Calculated properties

- Cr(SH)S (space group R3m): HSE06 computed band gap 2.57 eV
- C40 CrSi2: PBE computed band gap 0.36 eV; vs expt.: band gap 0.4 eV (hexagonal C40, quoted from earlier experiments)
- NbSe2Br2 (space group C2/m): HSE06 computed band gap 1.80 eV
- KBeAs (space group P-6m2): HSE06 computed band gap 1.69 eV
- Cs2As3 (space group Fmmm): G0W0 with spin-orbit coupling computed band gap 1.55 eV
- ScSeBr (space group Pmmn): HSE06 computed band gap 2.41 eV
- La2OSe2 (space group P2_1/c): HSE06 computed band gap 2.97 eV
- SrCa2H6 (space group P-3m1): HSE06 computed band gap 1.26 eV
- V2O5 (space group Cm), nonmagnetic calculation: r2SCAN computed band gap 1.56 eV; vs expt.: V2O5 (orthorhombic layered (Pmmn)): optical gap 2.3 eV (single crystal, 300 K, transmission EELS)
- FeSi-type OsSi: PBE computed band gap 0.51 eV; vs expt.: band gap 0.34 eV (cubic)
- Ga4AlP5, slab model of the (100) surface, around 9 Å thick, {310} surface in the parent cubic setting, substitutional B on the outermost Ga sites: RPBE+D3+SOC computed band gap 0.92 eV
- NaTiVF6 (space group P1): r2SCAN+U computed band gap 1.47 eV